Compound  Symmetry  Case  measured  Theory  Result
MgRhTe  F-43m  -  -  r²SCAN with the coupling to phonons  electronic specific heat coefficient γ calculated with r2SCAN 5.04 mJ/(mol K²)
magnesium molybdenum oxide MgMoO₄  Cmcm  -  MgMoO4 (C2/m): optical gap 4.97 eV (the energy at which the edge's Urbach tails converge, from 100 to 500 K, by optical absorption, on a single crystal)  DFT-HSE06  calculated minimum vertical gap between the valence and conduction bands 5.48 eV
SrSnO3  R-3  -  -  r²SCAN+rVV10  net magnetic moment μ 0.00 μ_B/atom
KBa₂NPo  P4/mmm  -  -  r²SCAN+rVV10  net magnetic moment μ 0.00 μ_B/atom
In  I4/mmm  +1.5% (110) biaxial strain, out-of-plane dimension fixed  -  DFT-PBEsol  average nearest-neighbor distance ⟨dNN⟩ 3.301 Å; minimum distance from In to its nearest neighbors 3.301 Å; distance from In to its farthest first-shell neighbor 3.402 Å
MoS2, doped with 10^20 cm⁻³ Ti, grown at 675 °C with anion share 1  -  -  -  VASP (PBEsol)  acceptor energy level 0.215 eV; log₁₀ of the solubility C_sol in cm⁻³ 18.03; dopant supersaturation 0.710 eV
InAlN2  R3m  -3% biaxial strain in the (0001) plane  -  DFT-PBEsol  K0 191 GPa
lutetium aluminum gallium oxide Lu₂AlGaO₆  R3  -  -  DFT-PBEsol  relative permittivity εr (electronic contribution, averaged over directions) 4.106
Pb₆SeS₂Te₃  Cm  -  -  DFT-r2SCAN  E_f -0.57 eV/atom
BaIn₂O₂S₂  P6̄m2  -  -  DFT-r2SCAN  density 4.32 g/cm³; energy relative to competing phases 203 meV per atom; cohesive energy of the solid 4.22 eV/atom
tungsten iron phosphide WFeP₂  P6₃/mmc  -  -  DFT-r2SCAN  net magnetic moment μ 0.00 μ_B/atom
ceria (CeO₂)  -  +1% strain applied along the [111] axis  -  DFT-PBEsol  strain energy Es 0.561 meV per atom; tension-positive uniaxial stress 1.589 GPa
iron iridium technetium oxide Fe₂IrTcO₈  P2  -  -  DFT-r2SCAN  density 7.12 g/cm³; energy relative to competing phases 57 meV per atom; cohesive energy of the solid 5.17 eV/atom; D(EF) 0.19 per eV per atom
rock-salt KCl  Fm-3m  -  band gap 8.5 eV (NaCl type)  PBE0@PBE  calculated VBM–CBM gap 7.33 eV
Ac2TiGe2O9  I222  -  -  r²SCAN, of the electrons alone, at long wavelengths  refraction index 2.036; optical anisotropy Δn 0.055
cubic double perovskite Ba₂MgWO₆  -  -  -  DFT-HSE06  calculated VBM–CBM gap 4.42 eV